First-principles data

According to HSE, ordered Ba₂In₁.₅Ga₁.₅Si [No. 44] has an enthalpy of formation of -0.46 eV/atom.
At the HSE level, Nb₃BaO₇N [No. 8] shows a computed minimum direct band gap of 2.17 eV and a computed SOC-corrected band gap of 2.16 eV.
At the r²SCAN level, Ga₂CuIr₂FeTi₂ [No. 115] (P4̄m2-ordered, unlike-pair fraction 67%) (remark: doubtful) shows a spin polarization P close to the Fermi level of 13.15 % and a largest local spin magnetic moment μ_spin of 1.886 μB.
At the DFT-LDA level, scheelite-type NaO₄I (+1% biaxial strain parallel to (001)) shows a volume per atom of 13.2 Å^3/atom. When unstrained NaO4I (I41/a) is measured, the volume is 14.18 Å³/atom (diffraction).
According to r²SCAN+rVV10, OsO₄ [No. 15] has a volume per atom of 14.8 Å^3/atom. Experimentally, OsO4 (C2) has a volume of 16.43 Å³/atom (diffraction).
At the r²SCAN level, MoGdO₄F [No. 14] shows a Mo quadrupolar coupling magnitude of 2.91 MHz, a highest Mo NQR frequency of 0.801 MHz, a principal EFG component Vzz at the F site of -2.45 ×10²¹ V/m² and an EFG asymmetry parameter η at the F site of 0.87.
At the r²SCAN shifted to the HSE06 gap level, PtKO₂ [No. 63] shows a photon energy hν at the 10 per micron onset of direct absorption of 1.68 eV and a photovoltaic efficiency limit of a 0.5 μm film from direct optical transitions of 29.1 %.
According to r²SCAN+rVV10, Cs3PdBr5 [P4/mbm] has an energy separation ΔE to the next valence band of 0.00 eV.